First-principles data

SG4 run on Zr2CuTe4 (I41/amd), Ni substituting for Cu, 1 in 4 finished: electronic density of states near the Fermi level (within about 0.4 eV) = 0.476 states/eV per atom
r2SCAN+rVV10 run on magnesium selenide (P-43m) finished: bulk elastic modulus = 25 GPa [measured: MgSe (Fm-3m): bulk modulus 62.8 GPa (powder, energy-dispersive X-ray diffraction under pressure)]
PET-OMat-S (machine-learned potential) run on Ga6Co5 (Immm) finished: average volume per atom = 12.8 Å³ per atom
r2SCAN with spin–orbit coupling run on tristrontium aluminate (I4/mmm), free holes finished: (S²σ/τ)_max at T = 300 K = 6.6 ×10¹⁰ W/(m K² s), (S²σ/τ)_max at T = 600 K = 18 ×10¹⁰ W/(m K² s), (S²σ/τ)_max at T = 900 K = 29 ×10¹⁰ W/(m K² s)
r2SCAN meta-GGA run on Ba3Te2O9 (P6_3/mmc) finished: energy spacing of the two uppermost valence bands = 0.00 eV
SCAN run on zirconium dodecaboride (Fm-3m) finished: elastic constant C33 = 466 GPa, elastic constant C44 = 269 GPa, elastic constant C66 = 269 GPa [measured: C44 265 GPa (low-temperature measurement)]
PET-OMat-S (machine-learned potential) run on TaNa3SeTe3 (R3m) finished: average volume per atom = 31.7 Å³ per atom
r2SCAN with spin–orbit coupling run on VCuK2Se4 (Fddd), conduction-band electrons (remark: The undoped crystal's own electrons and holes change the coefficient by 10 μV/K or more up to 10¹⁹ per cm³ at 900 K, and the second set's often at heavier doping and lower temperature too. Those values hang on the gap, and on giving electrons and holes the same relaxation time. r2SCAN usually makes a gap too narrow) finished: Seebeck coefficient at 300 K and a carrier concentration of 1e+18 cm⁻³ = -660 μV/K, Seebeck coefficient at 300 K and a carrier concentration of 1e+19 cm⁻³ = -462 μV/K, Seebeck coefficient at 300 K and a carrier concentration of 1e+20 cm⁻³ = -266 μV/K, Seebeck coefficient at 300 K and a carrier concentration of 1e+21 cm⁻³ = -88 μV/K